r2SCAN+U+rVV10 gives the cesium iron chloride Cs3FeCl5 [I4/mcm] a volume of 33.5 Å³/atom. HSEsol predicts that ZnGaBS4 [I-4] has a volume of 17.5 Å³/atom. GGA-PBE predicts that the neodymium copper sulfide NdCuS2 [P21/c] has a volume of 20.1 Å³/atom. Experimentally, it has a volume of 19.83 Å³/atom (diffraction). PET-OMAD-S (machine-learned potential) gives magnesium telluride [P6422] a volume of 29.3 Å³/atom. When MgTe (P63mc) is measured, the volume is 33.00 Å³/atom (diffraction). r²SCAN gives NaBa2ScO2(O2)2 [C2] a volume of 14.7 Å³/atom. r2SCAN+rVV10 predicts that YThTe4I [Pmm2] has a volume of 39.1 Å³/atom. r2SCAN+U gives the lutetium manganese fluoride LuMnF6 [C2/c] a volume of 20.4 Å³/atom. r2SCAN+U gives ferroferric oxide [P41] a volume of 10.7 Å³/atom. Experimentally, Fe3O4 (Fd-3m) has a volume of 10.53 Å³/atom (8 K, diffraction). GGA-PBEsol gives Fe7CoPdNi5 [P4mm] (-1% biaxial strain in the (001) plane) a volume of 11.0 Å³/atom. GGA-PBE predicts that Sr2CoO3Cl [P4/nmm] has a volume of 16.1 Å³/atom. Measurements on it find a volume of 15.57 Å³/atom (diffraction). r2SCANh gives AgAsS2 [R-3] a volume of 22.1 Å³/atom. Experiment gives it a volume of 21.44 Å³/atom (diffraction). r²SCAN predicts that iron germanide [I-4m2] has a volume of 15.2 Å³/atom. Measurements on FeGe (P213) find a volume of 12.89 Å³/atom (diffraction).